DFT results

Task: estimate the DFT-r2SCAN result for V2PtN (P63/mmc).
Answer: ρ 11.14 g/cm^3, cohesion energy 5.90 eV/atom and DOS at E<sub>F</sub> 0.64 per eV per atom

Task: estimate the DFT-r2SCAN result for RaSn<sub>5</sub> (P6/mmm).
Answer: net magnetization 0.0 μ_B/atom

Q: What does PBE+D3(BJ) give for an isolated sheet of ordered SnS<sub>1.5</sub>Se<sub>0.5</sub> (Pmc2<sub>1</sub>) (1 layer)?
A: The cleavage energy is 0.3 J m⁻².

Task: estimate the r²SCAN+rVV10 result for BaCd<sub>2</sub>Sb<sub>2</sub> (P-3m1).
Answer: maximum eigenvalue of the hole effective-mass tensor 0.46 mₑ, energy separation to the next band at the valence band maximum 0.00 eV, smallest splitting between the lowest and next conduction bands near the conduction band minimum 0.76 eV, minimum energy spacing between the highest and second-highest valence bands near the band edge 0.00 eV, energy separation between the CBM and the opposite-spin conduction band edge 0.00 eV and splitting between the spin-up and spin-down valence band maxima 0.00 eV

Task: estimate the DFT-HSE06 result for Na<sub>4</sub>O<sub>12</sub>SnW<sub>3</sub> (Cc).
Answer: calculated E<sub>g</sub> (direct) 4.44 eV

Task: estimate the DFT (LDA) result for CaGa<sub>2</sub>Ni<sub>2</sub> (I4/mmm).
Answer: ρ 6.36 g/cm^3 and DOS at E<sub>F</sub> 0.64 per eV per atom

Q: What does a calculation of effective masses (r²SCAN on HSE06's structure, without spin-orbit coupling) give for double perovskite MgO<sub>6</sub>Sr<sub>2</sub>Te (I4/m)?
A: The average hole effective mass is 1.92 mₑ, the electron DOS mass is 0.44 mₑ, the lightest principal electron mass is 0.42 mₑ, the electron effective mass in the heaviest direction is 0.47 mₑ, the vertical energy gap from the conduction band edge to the next band up is 2.52 eV and the density of states effective mass of holes m<sub>dh</sub> is 7.27 mₑ.

Q: What does DFT-r2SCAN give for Cr3Si-type GeV<sub>3</sub>?
A: The ρ is 7.05 g/cm^3, the cohesion energy is 4.86 eV/atom and the DOS at E<sub>F</sub> is 1.31 per eV per atom.

Q: What does DFT-HSE06 give for ClCsI<sub>2</sub>Sn (P4/mmm)?
A: The calculated E<sub>g</sub> (direct) is 0.68 eV.

Task: estimate the G₀W₀@r²SCAN, with the vacuum from r²SCAN result for the (010) face of O<sub>4</sub>PbTi (P2/c).
Answer: surface IP (G0W0) 7.85 eV and surface electron affinity from one-shot GW 4.95 eV

Experiment gives Ca2O8Pt3 (R-3m) a volume of 13.13 Å³/atom (diffraction).
Task: estimate the SevenNet-0 (machine-learned potential) result for Ca<sub>2</sub>O<sub>8</sub>Pt<sub>3</sub> (R-3m).
Answer: cell volume per atom 14 Å³ per atom

Task: estimate the r²SCAN+rVV10 result for Na2CdSe2 (Cc).
Answer: calculated E<sub>g</sub> (direct) 1.76 eV